Computed values

crystal & space group & case & method & remark & result & observed \\
\hline
CrTl$_2$LiCl$_6$ & #164 & - & r²SCAN+U+rVV10 & - & calculated E$_g$^dir 2.86 eV; calculated fundamental gap including spin–orbit effects 2.83 eV & - \\
BiAg$_2$CsS$_3$ & #14 & - & HSE06 hybrid DFT & - & calculated E$_g$^dir 1.82 eV; calculated fundamental gap including spin–orbit effects 1.25 eV; calculated lowest direct energy gap with spin–orbit effects 1.34 eV & - \\
TiPoO$_4$ & #36 & - & r²SCANh & - & calculated E$_g$^dir 4.01 eV; calculated fundamental gap including spin–orbit effects 3.65 eV; ρ$_{calc}$ 7.07 g/cc; signed distance to the hull of all other phases (positive above) 32 meV per atom & - \\
P-phase NbNaO$_3$ & #57 & r2SCAN-optimized structure & G0W0@r²SCAN & - & calculated E$_g$^dir 4.19 eV & smallest direct gap 4.45 eV (295 K, spectroscopic ellipsometry) \\
C$_{12}$H$_{12}$Na$_2$O$_{14}$Rb$_2$ & #2 & - & HSE06 hybrid DFT & - & calculated E$_g$^dir 6.52 eV; calculated fundamental gap including spin–orbit effects 6.48 eV & - \\
Al$_6$MgP$_4$Te$_4$ & #216 & - & r²SCANh & - & calculated E$_g$^dir 2.24 eV; calculated fundamental gap including spin–orbit effects 2.04 eV; ρ$_{calc}$ 3.58 g/cc; signed distance to the hull of all other phases (positive above) 84 meV per atom & - \\
tolbachite (CuCl2) & C2/m & - & r²SCAN+U+rVV10 & - & calculated E$_g$^dir 1.56 eV & - \\
BaSr$_2$P$_2$O$_8$ & #166 & - & HSE06 hybrid DFT & - & calculated E$_g$^dir 7.50 eV; ρ$_{calc}$ 4.78 g/cc; signed distance to the hull of all other phases (positive above) 13 meV per atom & - \\
Eu(SCN)2 & C2/c & - & HSE06 hybrid DFT & - & calculated E$_g$^dir 2.92 eV & - \\
LiCuSbO4 & Imma & - & HSE06 hybrid DFT & - & calculated E$_g$^dir 3.39 eV; calculated fundamental gap including spin–orbit effects 3.33 eV & - \\
BeCsF$_3$ & #62 & - & HSE06 hybrid DFT & - & calculated E$_g$^dir 8.99 eV; calculated fundamental gap including spin–orbit effects 8.91 eV & - \\
MnF2 & Pbcn & - & GW (G0W0@r²SCAN) & - & calculated E$_g$^dir 6.22 eV; calculated fundamental gap including spin–orbit effects 6.07 eV; VBM quasiparticle weight Z 0.77; quasiparticle residue at the bottom of the conduction band 0.86 & MnF2 (phase not stated): band gap 9.9 eV (polymorph uncertain); MnF2 (rutile, P42/mnm): band gap 9.0 eV \\
RbMgAlCl6 & P-31c & - & HSE06 hybrid DFT & - & calculated E$_g$^dir 6.59 eV; calculated fundamental gap including spin–orbit effects 6.52 eV & - \\
UTbPb$_2$S$_6$ & #146 & - & HSE06 hybrid DFT & 4f levels left out & calculated E$_g$^dir 2.36 eV & - \\
RbTaMoO6 & Imma & - & HSE06 hybrid DFT & - & calculated E$_g$^dir 3.53 eV; calculated fundamental gap including spin–orbit effects 3.45 eV; calculated lowest direct energy gap with spin–orbit effects 3.52 eV & - \\
Sc2HfO5 & C2/c & - & HSE06 hybrid DFT & - & calculated E$_g$^dir 5.95 eV & - \\
NiTa2O6 & P42/mnm & - & HSE06+D3 & D3 may have made this false & calculated E$_g$^dir 4.59 eV & - \\
Eu4MgTi3O12 & P-1 & - & HSE06 hybrid DFT & - & calculated E$_g$^dir 0.22 eV & - \\
ReTlKF$_6$ & #163 & - & HSE06 hybrid DFT & - & calculated E$_g$^dir 4.22 eV & - \\
AgLa$_3$GeSe$_7$ & #173 & - & HSE06 hybrid DFT & - & calculated E$_g$^dir 2.29 eV; calculated fundamental gap including spin–orbit effects 2.11 eV; calculated lowest direct energy gap with spin–orbit effects 2.18 eV & - \\
Ca2MgRuO6 & C2/m & - & HSE06 hybrid DFT & - & calculated E$_g$^dir 0.89 eV & - \\
Ru$_2$Eu$_5$O$_{12}$ & #12 & - & HSE06 hybrid DFT & - & calculated E$_g$^dir 2.04 eV & - \\
Cu$_4$Ca$_3$Ba$_2$Tl$_2$O$_{12}$ & #139 & - & HSE06 hybrid DFT & - & calculated E$_g$^dir 0.72 eV & - \\
C9H15NO7 & Cc & - & HSE06 hybrid DFT & - & calculated E$_g$^dir 6.55 eV; calculated fundamental gap including spin–orbit effects 6.50 eV & - \\
C$_{18}$H$_{14}$Cl$_4$N$_2$O$_6$ & #2 & - & HSE06 hybrid DFT & - & calculated E$_g$^dir 3.10 eV; calculated fundamental gap including spin–orbit effects 3.06 eV & - \\
PuCs$_4$O$_5$ & #79 & - & HSE06 hybrid DFT & - & calculated E$_g$^dir 3.11 eV & - \\
FeMnF$_6$ & #147 & - & HSE06 hybrid DFT & - & calculated E$_g$^dir 3.34 eV; ρ$_{calc}$ 3.02 g/cc; signed distance to the hull of all other phases (positive above) 11 meV per atom & - \\
IrAgLi$_2$F$_8$ & #65 & - & r2SCAN meta-GGA & - & calculated E$_g$^dir 0.46 eV & - \\
GdRaCl$_5$ & #15 & - & HSE06 hybrid DFT & - & calculated E$_g$^dir 5.27 eV; calculated fundamental gap including spin–orbit effects 5.09 eV & - \\
BiSb3Te6 & P21/m & - & HSE06 hybrid DFT & - & calculated E$_g$^dir 0.86 eV; calculated fundamental gap including spin–orbit effects 0.18 eV; calculated lowest direct energy gap with spin–orbit effects 0.32 eV & BiSb3Te6 (alloy, R-3m): band gap 0.17 eV (FTIR absorption edge) \\
FeZrF6 & R-3 & - & HSE06 hybrid DFT & - & calculated E$_g$^dir 3.91 eV; calculated fundamental gap including spin–orbit effects 3.87 eV & - \\
Zr$_2$Gd$_2$O$_7$ pyrochlore & - & - & HSE06 hybrid DFT & - & calculated E$_g$^dir 4.71 eV & - \\